Calculated properties

| compound | space group | experiment | method | result |
|---|---|---|---|---|
| intermetallic K2NaBi | P63/mmc | - | DFT (LDA) | c44 8.58 GPa; νH 0.237; isotropic aggregate VP 2.965 km/s; aggregate shear-wave velocity VS 1.740 km/s; Debye temperature from elastic constants 173.8 K |
| ordered Cd0.6Hg0.4Se0.2Te0.8 | R3m | - | DFT-PBEsol | c44 12.27 GPa; νH 0.353; isotropic aggregate VP 3.041 km/s; aggregate shear-wave velocity VS 1.448 km/s; Debye temperature from elastic constants 151.0 K |
| intermetallic ScRhNiCu | F-43m | - | DFT-HSE06 | c44 77.38 GPa; νH 0.356 |
| Ta2V2WFe | P4mm | - | PET-OMat-S (machine-learned potential) | c44 57.07 GPa; νH 0.360; isotropic aggregate VP 4.735 km/s; aggregate shear-wave velocity VS 2.214 km/s; Debye temperature from elastic constants 300.7 K |
| scheelite-type SrMoO4 | I41/a | C44 34.9 GPa (tetragonal, single crystal, 298 K), Poisson's ratio 0.3, longitudinal speed of sound 5.079 km/s (Hill average from single-crystal elastic constants, ultrasonic pulse), transverse speed of sound 2.83 km/s (298 K, Hill average from single-crystal elastic constants, ultrasonic pulse), Debye temperature 373 K (calorimetric, relaxation calorimetry) | PET-OMAD-S (machine-learned potential) | c44 32.86 GPa; frequency of the highest optical mode at Γ in the computed cell 871.8 cm-1; νH 0.298; isotropic aggregate VP 4.854 km/s; aggregate shear-wave velocity VS 2.606 km/s; Debye temperature from elastic constants 356.4 K |
| intermetallic Sc8CuRuRh2 | I4/mmm | - | PET-MAD-S 1.6 (machine-learned potential) | c44 42.40 GPa; νH 0.305; isotropic aggregate VP 4.857 km/s; aggregate shear-wave velocity VS 2.573 km/s; Debye temperature from elastic constants 318.6 K |
| Ba2KSbO | P4/mmm | - | MACE-MPA-0+D3(BJ) (machine-learned potential) | c44 23.48 GPa; νH 0.255; isotropic aggregate VP 4.022 km/s; aggregate shear-wave velocity VS 2.307 km/s; Debye temperature from elastic constants 244.5 K |
| intermetallic Pt3Pd5 | R-3m | - | PET-OMAD-S (machine-learned potential) | c44 41.95 GPa; νH 0.396; isotropic aggregate VP 4.360 km/s; aggregate shear-wave velocity VS 1.809 km/s; Debye temperature from elastic constants 249.0 K |
| LaCoSiP | P4/nmm | - | PET-OMat-S (machine-learned potential) | c44 40.19 GPa; νH 0.264; isotropic aggregate VP 5.355 km/s; aggregate shear-wave velocity VS 3.032 km/s; Debye temperature from elastic constants 377.4 K |
| intermetallic CaSn2 | P-3m1 | - | DFT (LDA) | c44 28.70 GPa; νH 0.314; isotropic aggregate VP 3.550 km/s; aggregate shear-wave velocity VS 1.848 km/s; Debye temperature from elastic constants 201.8 K |
| HfAgZn6 | P4/mmm | - | PET-MAD-S 1.6 (machine-learned potential) | c44 53.77 GPa; νH 0.325; isotropic aggregate VP 3.997 km/s; aggregate shear-wave velocity VS 2.037 km/s; Debye temperature from elastic constants 273.1 K |
| Cs3Rb2AuSbP | R3m | - | PET-OMAD-S (machine-learned potential) | c44 5.71 GPa; νH 0.294; isotropic aggregate VP 2.332 km/s; aggregate shear-wave velocity VS 1.259 km/s; Debye temperature from elastic constants 124.7 K |
| Ca2CoO3 (calcium cobalt oxide) | P-3m1 | - | PET-OMat-S (machine-learned potential) | c44 67.47 GPa; νH 0.283; isotropic aggregate VP 6.949 km/s; aggregate shear-wave velocity VS 3.820 km/s; Debye temperature from elastic constants 546.2 K |
| β-TeO3 | - | - | DFT-PBEsol | c44 164.0 GPa; νH 0.119; isotropic aggregate VP 6.104 km/s; aggregate shear-wave velocity VS 4.013 km/s; Debye temperature from elastic constants 576.6 K |
| intermetallic Sr2IrCu | R3m | - | PET-OMat-S (machine-learned potential) | c44 13.07 GPa; νH 0.279; isotropic aggregate VP 3.274 km/s; aggregate shear-wave velocity VS 1.814 km/s; Debye temperature from elastic constants 191.5 K |
| CsBrF2 | P63/mmc | - | DFT-HSE06 | c44 -0.25 GPa |
| AlIn6P5Sb2 | R3m | - | MACE-MPA-0 (machine-learned potential) | c44 19.43 GPa; νH 0.328; estimated Vickers hardness (empirical correlation) 3.335 GPa |
| intermetallic YRu3Ni2 | P6/mmm | - | PET-OMat-S (machine-learned potential) | c44 74.71 GPa; νH 0.330; isotropic aggregate VP 5.545 km/s; aggregate shear-wave velocity VS 2.795 km/s; Debye temperature from elastic constants 373.8 K |
| intermetallic MgPtGa | I4mm | - | PET-OMat-S (machine-learned potential) | c44 66.62 GPa; νH 0.355 |
| Al8NP7 | P-4m2 | - | GFN1-xTB (tight binding) | c44 49.18 GPa; νH 0.277; estimated Vickers hardness (empirical correlation) 5.635 GPa; isotropic aggregate VP 7.270 km/s; aggregate shear-wave velocity VS 4.040 km/s; Debye temperature from elastic constants 491.3 K |
| KHCl2 | I4/mcm | - | SevenNet-0 (machine-learned potential) | c44 3.84 GPa; νH 0.280; isotropic aggregate VP 3.432 km/s; aggregate shear-wave velocity VS 1.899 km/s; Debye temperature from elastic constants 217.9 K |
| ordered RbZnAs0.5Sb0.5 | P-6m2 | - | GAM | c44 9.76 GPa; νH 0.227; isotropic aggregate VP 3.225 km/s; aggregate shear-wave velocity VS 1.917 km/s; Debye temperature from elastic constants 194.7 K |
| SnPb5Se3S3 | P4/mmm | - | PET-MAD-S 1.6 (machine-learned potential) | c44 14.12 GPa; νH 0.293; isotropic aggregate VP 3.392 km/s; aggregate shear-wave velocity VS 1.837 km/s; Debye temperature from elastic constants 201.3 K |
| MgIn2S4 (magnesium indium sulfide) | P-42m | - | PET-MAD-S 1.6 (machine-learned potential) | c44 26.16 GPa; νH 0.293; isotropic aggregate VP 4.229 km/s; aggregate shear-wave velocity VS 2.288 km/s; Debye temperature from elastic constants 258.7 K |
| intermetallic NbZn2Ga | P4/mmm | - | SevenNet-l3i5 (machine-learned potential) | c44 50.83 GPa; νH 0.351; isotropic aggregate VP 4.768 km/s; aggregate shear-wave velocity VS 2.284 km/s; Debye temperature from elastic constants 306.8 K |
| Mg3Y3RhAgCu | P-6 | - | PET-MAD-S 1.6 (machine-learned potential) | c44 37.47 GPa; νH 0.323; isotropic aggregate VP 4.146 km/s; aggregate shear-wave velocity VS 2.119 km/s; Debye temperature from elastic constants 252.0 K |
| SrAuZn2Ga | I4mm | - | MACE-MPA-0 (machine-learned potential) | c44 25.56 GPa; νH 0.342; isotropic aggregate VP 3.228 km/s; aggregate shear-wave velocity VS 1.580 km/s; Debye temperature from elastic constants 189.7 K |
| In2SnO | P63/mmc | - | MACE-MPA-0 (machine-learned potential) | c44 8.31 GPa; νH 0.407; isotropic aggregate VP 3.057 km/s; aggregate shear-wave velocity VS 1.211 km/s; Debye temperature from elastic constants 146.2 K |
| intermetallic Sc4IrPd3 | P4/mmm | - | MACE-MPA-0 (machine-learned potential) | c44 49.74 GPa; νH 0.345; isotropic aggregate VP 4.545 km/s; aggregate shear-wave velocity VS 2.213 km/s; Debye temperature from elastic constants 283.5 K |
| U2RuC2 | I4/mmm | - | MACE-MPA-0 (machine-learned potential) | c44 1.77 GPa; νH 0.433; isotropic aggregate VP 4.032 km/s; aggregate shear-wave velocity VS 1.385 km/s; Debye temperature from elastic constants 191.4 K |
| ordered In0.25Ga0.75Sb | I-42m | - | DFT (LDA) | c44 37.81 GPa; frequency of the highest optical mode at Γ in the computed cell 226.3 cm-1; νH 0.264; estimated Vickers hardness (empirical correlation) 4.499 GPa; isotropic aggregate VP 4.034 km/s; aggregate shear-wave velocity VS 2.283 km/s |
| ordered Hf3Nb3Sn1.5Si0.5 | R-3 | - | MACE-MPA-0 (machine-learned potential) | c44 69.06 GPa; frequency of the highest optical mode at Γ in the computed cell 229.4 cm-1; energy of mixing ΔE_mix (reference states: Hf3Nb3Si2 and Hf3Nb3Sn2, both in space group R-3) 8.843 meV per atom; νH 0.275; isotropic aggregate VP 4.337 km/s; aggregate shear-wave velocity VS 2.415 km/s |